First-principles data

Q: What does r2SCAN+U give for LiVO2 (I41/amd, No. 141)?
A: The largest atom-resolved magnetic moment is 1.47 μ_B, the spontaneous magnetization is 0.00 T and the energetic preference for ferromagnetism over the lowest-lying alternative ordering is -42 meV per magnetic atom.

Q: What does r2SCAN+rVV10 give for Ru2SiO7 (P21, No. 4)?
A: The largest atom-resolved magnetic moment is 1.07 μ_B and the spontaneous magnetization is 0.00 T.

Q: What does DFT-r2SCAN give for Ti2VMo2 (I4/mmm) (remark: the magnetic order is undecided)?
A: The largest atom-resolved magnetic moment is 0.44 μ_B, the spontaneous magnetization is 0.00 T, the magnitude of the spin polarisation of the Fermi-level density of states is 0.00 % and the energetic preference for ferromagnetism over the lowest-lying alternative ordering is -0.8 meV per magnetic atom.

Q: What does r2SCAN+U give for Cu2MoO5 (Cmce, No. 64)?
A: The largest atom-resolved magnetic moment is 0.70 μ_B, the spontaneous magnetization is 0.00 T and the energetic preference for ferromagnetism over the lowest-lying alternative ordering is -6 meV per magnetic atom.

Task: estimate the DFT-r2SCAN result for BaV3Au (C2/m, No. 12) (remark: the magnetic order is undecided).
Answer: largest atom-resolved magnetic moment 1.77 μ_B, spontaneous magnetization 0.00 T and magnitude of the spin polarisation of the Fermi-level density of states 0.00 %

Measurements on CoMn2O4 (spinel) find a saturation moment per atom of 0.014 μB (4 K).
Task: estimate the DFT-r2SCAN result for CoMn2O4 (I41/amd, No. 141).
Answer: largest atom-resolved magnetic moment 3.28 μ_B, spontaneous magnetization 0.78 T and energetic preference for ferromagnetism over the lowest-lying alternative ordering -111 meV per magnetic atom

Q: What does DFT-r2SCAN give for double perovskite Sr2TiMoO6 (Fm-3m, No. 225)?
A: The largest atom-resolved magnetic moment is 0.78 μ_B, the spontaneous magnetization is 0.00 T, the magnitude of the spin polarisation of the Fermi-level density of states is 0.00 % and the energetic preference for ferromagnetism over the lowest-lying alternative ordering is -89 meV per magnetic atom.

Experiment gives GdAl2 (Fd-3m) a saturation moment per atom of 2.277 μB (pendulum magnetometer).
Task: estimate the DFT-r2SCAN result for cubic Laves phase GdAl2.
Answer: largest atom-resolved magnetic moment 7.34 μ_B, spontaneous magnetization 1.44 T, magnitude of the spin polarisation of the Fermi-level density of states 11 % and energetic preference for ferromagnetism over the lowest-lying alternative ordering 21 meV per magnetic atom

When Cu2V2O7 (Fdd2) is measured, the ordered moment is 0.93 μB (for Cu, neutron diffraction).
Task: estimate the r2SCAN+U result for Cu2V2O7 (P21/c).
Answer: largest atom-resolved magnetic moment 0.72 μ_B, spontaneous magnetization 0.00 T and energetic preference for ferromagnetism over the lowest-lying alternative ordering -9 meV per magnetic atom

Q: What does DFT-r2SCAN give for Fe2Al5Ge3 (R-3m)?
A: The largest atom-resolved magnetic moment is 2.04 μ_B, the spontaneous magnetization is 0.32 T, the magnitude of the spin polarisation of the Fermi-level density of states is 17 % and the energetic preference for ferromagnetism over the lowest-lying alternative ordering is 155 meV per magnetic atom.

Q: What does DFT-r2SCAN give for ThNiGe (P4/nmm, No. 129) (remark: the magnetic order is undecided)?
A: The largest atom-resolved magnetic moment is 0.09 μ_B, the spontaneous magnetization is 0.06 T and the magnitude of the spin polarisation of the Fermi-level density of states is 9 %.

Task: estimate the r2SCAN+U+rVV10 result for Ni6Mo2As2O17 (R32, No. 155) (remark: the magnetic order is undecided).
Answer: largest atom-resolved magnetic moment 1.70 μ_B, spontaneous magnetization 0.16 T and energetic preference for ferromagnetism over the lowest-lying alternative ordering -10.7 meV per magnetic atom

Task: estimate the DFT-r2SCAN result for Fe3Ni12Rh (P4/mmm, No. 123).
Answer: largest atom-resolved magnetic moment 3.19 μ_B, spontaneous magnetization 1.28 T, magnitude of the spin polarisation of the Fermi-level density of states 63 % and energetic preference for ferromagnetism over the lowest-lying alternative ordering 19 meV per magnetic atom

Task: estimate the DFT-r2SCAN result for V2Al3 (C2/m, No. 12).
Answer: largest atom-resolved magnetic moment 1.21 μ_B, spontaneous magnetization 0.00 T, magnitude of the spin polarisation of the Fermi-level density of states 0.00 % and energetic preference for ferromagnetism over the lowest-lying alternative ordering -32 meV per magnetic atom

Q: What does DFT-r2SCAN give for SrNi2Pt3 (P6/mmm)?
A: The largest atom-resolved magnetic moment is 0.54 μ_B, the spontaneous magnetization is 0.00 T, the magnitude of the spin polarisation of the Fermi-level density of states is 0.00 % and the energetic preference for ferromagnetism over the lowest-lying alternative ordering is -17 meV per magnetic atom.

In the lab, NiSO4 (CrVO4 type, Cmcm) shows an ordered moment of 2.1 μB (for Ni, neutron diffraction).
Q: What does r2SCAN+U give for NiSO4 (Pnma, No. 62)?
A: The largest atom-resolved magnetic moment is 1.72 μ_B, the spontaneous magnetization is 0.00 T and the energetic preference for ferromagnetism over the lowest-lying alternative ordering is -7 meV per magnetic atom.